First-principles data

Ag₂BaSnS₄ (010) (I222)/LaBr₃ (10-10) (P6₃/m) interface by r2SCAN+rVV10 with HSE06 band edges → VBM of Ag₂BaSnS₄ relative to LaBr₃ 2.31 eV, CBM of Ag₂BaSnS₄ relative to LaBr₃ -0.78 eV
BaMg2Sb2 [P-3m1], La on Ba's site by r2SCAN+rVV10 with HSE06 band edges → trap level E_t − E_v (0/+) 1.34 eV, trap depth E_c − E_t (0/+) 0.02 eV
SnGa₂CdAs₄ [I-42m], conduction electrons by HSE06 with spin–orbit coupling → peak thermoelectric power factor per relaxation time at 600 K for a thermopower magnitude of 100 μV/K or more 2.2 ×10¹⁰ W/(m K² s), peak thermoelectric power factor per relaxation time at 900 K for a thermopower magnitude of 100 μV/K or more 4.7 ×10¹⁰ W/(m K² s)
Ni₂BiYO₆ [R3] by r2SCAN+U and HSE06 → maximum longitudinal piezoelectric stress coefficient 1.41 C m⁻², maximum longitudinal piezoelectric strain coefficient 8.9 pC/N, maximum shear piezoelectric coefficient d 9.8 pC/N, hydrostatic piezoelectric strain coefficient (magnitude) 6.5 pC/N, highest longitudinal piezoelectric coefficient g 67.6 mV m/N, max. thickness-mode k² 8.2 %
SnMoW [I4/mmm] by DFT (r2SCAN) → Sn 5p orbital occupancy per atom 2.6, tin 5p band centre (filled states only, Fermi level at zero) -3.63 eV
AlScN₂ [P4/nmm], (110) facet, 10.8-Å-thick slab by r2SCAN+rVV10 → theoretical direct band gap 1.194 eV
Sb₂S₃ [C2/m], Sbᵢ by hybrid DFT (HSE06) → trap level E_t − E_v (+/3+) 0.94 eV, trap depth E_c − E_t (+/3+) 0.67 eV
MgNaP [P4/nmm] by DFT (r2SCAN) → density ρ 2.049 g cm⁻³, mean distance to the closest neighbouring atom 2.690 Å, cell parameter a 4.293 Å, cell length c 6.883 Å, avg. NN distance at the Na site (13 neighbors) 3.325 Å
BiZnBa₂Sb [Cmc2₁], hole carriers by HSE06 with spin–orbit coupling → peak thermoelectric power factor per relaxation time at room temperature for a thermopower magnitude of 100 μV/K or more 2.6 ×10¹⁰ W/(m K² s)
LaBiSnO6 [P-31c] by DFT (r2SCAN) (remark: without LO-TO splitting) → highest-frequency Γ mode without LO–TO splitting 624 cm-1
double perovskite Ba2MgWO6 [Fm-3m] by r2SCAN, harmonic → frequency of the lowest-lying optic mode at the Brillouin-zone centre (r²SCAN, imaginary taken as negative) 122 cm-1, r2SCAN maximum zone-center phonon frequency without the nonanalytic correction 811 cm-1, minimum r2SCAN phonon frequency at cell-doubling zone-boundary points (negative if imaginary) 80 cm-1, frequency of the most unstable phonon mode from r2SCAN (negative, or 0 if all modes are stable) 0 cm-1, upper limit of the r2SCAN phonon spectrum 811 cm-1, average phonon frequency (r2SCAN) 323 cm-1 [lab value: highest zone-centre phonon 812 cm⁻¹ (powder, Raman)]
CoHgF2 [R-3m], spins up-up-down-down by DFT (r2SCAN) → electronic DOS in a window of about ±0.4 eV centered on the Fermi energy 0.341 states/eV per atom, maximum atom-resolved spin moment 2.566 μB